Simulation summary

Ca4YO(BO3)3 (Cm) / r²SCAN+rVV10 / volume: 12.2 Å³/atom
AgHg3Cl8 (P-1) / r²SCAN+rVV10 / volume: 25.8 Å³/atom
LiGaAs4 (P2_1/c) / r²SCAN+rVV10 / volume: 24.0 Å³/atom
LaZrZn2Sb2 (P-3m1) / r²SCAN+SOC / volume: 23.5 Å³/atom
CdPb4Te5 (I4/mmm) / HSEsol / volume: 32.1 Å³/atom
ordered Sc0.5In0.5N (P-3m1) / r2SCAN / volume: 12.1 Å³/atom
Sc5Zr3N8 (R-3m) / r2SCAN / volume: 11.6 Å³/atom
Zr3Nb2Ge3 (C2/m) / r2SCAN / volume: 18.4 Å³/atom
Mg3HgSSe3 (Amm2) / PBEsol / volume: 25.8 Å³/atom
Ga3B2NP4 (R3m) / PET-MAD-S 1.6 (machine-learned potential) / volume: 14.8 Å³/atom
Hf3Ir2PdAl3 (P-62m) / r2SCAN / volume: 17.0 Å³/atom
CsCdMnCl5 (C2/c) / r²SCAN+U+rVV10 / volume: 29.8 Å³/atom
Sc2Ge2O7 (Fd-3m) / r²SCAN+rVV10 / volume: 10.0 Å³/atom
ordered Sc3Hf0.5Zr1.5 (P2_1/m) / r2SCAN / volume: 23.9 Å³/atom
NbB (Fm-3m) / MS-PBEl / volume: 12.2 Å³/atom [experiment: NbB (Cmcm): volume = 11.39 Å³/atom (diffraction)]
CaTeO3 (P2_1/c) / MACE-MPA-0 (machine-learned potential) / volume: 16.2 Å³/atom [experiment: CaTeO3 (P-1): volume = 16.44 Å³/atom (250 K, diffraction)]
CsKCa2Sb2 (P4mm) / PET-OMat-S (machine-learned potential) / volume: 42.0 Å³/atom
Ba4SiGeO8 (Pm) / MACE-MPA-0 (machine-learned potential) / volume: 19.1 Å³/atom
Cs2KAg3C6 (C2/m) / r2SCAN / volume: 28.4 Å³/atom
CsBiGeI6 (P312) / r²SCAN+rVV10 / volume: 49.0 Å³/atom
C6H4Cl2O2 (P2_1/c) / r²SCAN+rVV10 / volume: 11.6 Å³/atom [experiment: volume = 12.42 Å³/atom (296 K, diffraction)]
Mn2Pd5Zn (Pbam) / r2SCAN / volume: 14.6 Å³/atom
Zn5In2Te4Se4 (C2) / HSE06 / volume: 28.3 Å³/atom
PtNiSi (P4/nmm) / r2SCAN / volume: 12.6 Å³/atom